Simulation summary

Zr₃Ni₄Zn₂ (C2/m) by PBEsol => volume 14.9 Å³/atom
WMoS₄ (Cmm2) by r²SCAN and r²SCAN+rVV10 => ε_inf 10.9, ionic dielectric constant 0.07, refractive index 3.31, Δn 1.420, electronic zero-frequency reflectivity R(0) 0.287, clamped-ion polarisability 20.2 Å³ per formula unit
CsLaS2 (R-3m) by r²SCAN+rVV10 => mean onsite force constant of the cesium atoms 32 N/m, mean onsite force constant of the lanthanum atoms 123 N/m, mean onsite force constant of the sulfur atoms 74 N/m
ZrPt₉Ga₂ (P4/mmm) by r2SCAN => Fermi-level density of states 0.59 per eV per atom
CaCu5-type LaCu₅ by r2SCAN => λe-ph 0.50, share of the total EPC constant due to the three lowest-frequency phonon branches 46 %, superconducting critical temperature Tc 0.79 K, Tc (anisotropic) 0.92 K, superconducting transition temperature from the McMillan formula 0.93 K, Allen–Dynes Tc 0.95 K
La₃Pt₂Cu₂Si₄ (Immm) by r2SCAN => unscreened free-electron (Drude) plasma energy 3.38 eV, lowest principal unscreened plasma frequency 2.87 eV, lowest plasmon energy 14.42 eV, αs (opaque sample) 48 %, VLT (10 nm film) 37 %, spectral width of the hyperbolic regime 0.00 eV
Sr₂MnTiO₆ (Fm3̄m), at 600 K by r²SCAN+U => lattice thermal conductivity 5.2 W m⁻¹ K⁻¹, isotopically pure lattice thermal conductivity 5.2 W m⁻¹ K⁻¹, lattice thermal conductivity of a polycrystal with 100 nm grains 4.6 W m⁻¹ K⁻¹, thermal diffusivity α (lattice only) 1.5 mm²/s, volumetric heat capacity at constant volume 3.39 MJ/(m³ K), heat-capacity-weighted phonon–phonon linewidth in per cent of frequency 5.3
K₃Bi₃PuS₈ (R3̄m) by r²SCAN+rVV10 => magnetic moment 0.00 Bohr magnetons per atom
Pd₅As₃ (P4/ncc) by r²SCAN+rVV10 => volume 15.7 Å³/atom
rhombohedral SrSn₂As₂(0001) grown on β-YSF(0001) by r²SCAN+rVV10 => shortest nearest-neighbor distance across the interface 2.98 Å, interface dipole -0.50 eV
Sb₂O₅ (C2/c) by HSE06, corrected for spin-orbit coupling => formation energy per atom -1.23 eV atom⁻¹; vs observed: formation enthalpy = -971.9 kJ/mol (298 K, Barin thermochemical tables)
Zr₆N₅ (C2/m) by r2SCAN => superconducting gap parameter Δ 0.65 meV, superconducting gap spread 43 %, London length λL 65 nm, SC coherence length (ξ) 91 nm, electronic specific heat coefficient γ including electron-phonon enhancement 15 mJ/(K² mol of formula units), Fermi-level density of states g(EF) summed over spin 0.36 per eV per atom